Calculated properties

With hybrid DFT (HSE06), we obtain for Fe5WSi4 (space group P4/mmm) a wavenumber of the lowest-lying optical phonon at the Brillouin zone centre (negative if imaginary) of 81.05 1/cm.
Calculations on LiVPO4 (space group Cmcm) (temp. 300 K) with r2SCAN+U yield a phonon frequency at which cumulative κ_lat reaches 50% of the total of 100 1/cm and a phonon frequency at which cumulative κ_lat reaches 90% of the total of 199 1/cm.
Experiment gives Na2O2 (P-62m) a volume of 12.40 Å³/atom (diffraction). With PBE0, we obtain for Na2O2 (space group P-62m) a cell volume per atom of 12.3 Å³ per atom.
With PET-OMat-S (machine-learned potential), we obtain for CoCu3Al5 (space group I-4m2) a wavenumber of the lowest-lying optical phonon at the Brillouin zone centre (negative if imaginary) of 72.04 1/cm.
With DFT-PBEsol, we obtain for La2InGa3Al4 (space group Amm2) an average bond length from In to its 5 closest atoms of 2.711 Å.
Calculations on Nb4GaGe (space group P4/mcc) with DFT (r2SCAN) yield a Ga quadrupolar coupling constant C_Q (absolute value) of 29.5 MHz, a highest NQR transition frequency for Ga of 14.7 MHz, a principal EFG component V_zz at the Ge site of 12.8 ×10²¹ V/m², an EFG asymmetry parameter η at the Ge site of 0.00, a Ge quadrupolar coupling constant C_Q (absolute value) of 60.8 MHz and a highest NQR transition frequency for Ge of 10.1 MHz.
With mBEEF, we obtain for HfRu2Cu (space group P4/mmm) a cell volume per atom of 14.3 Å³ per atom.
With DFT (r2SCAN), we obtain for Sr2Rh4GeAs3 (space group P-4m2) an elastic shear modulus of 44.6 GPa, a Young's modulus E of 119 GPa, a transverse contraction ratio of 0.34, a ρ of 7.88 g/cm3, a bulk modulus of 120 GPa and a universal elastic anisotropy index of 0.42.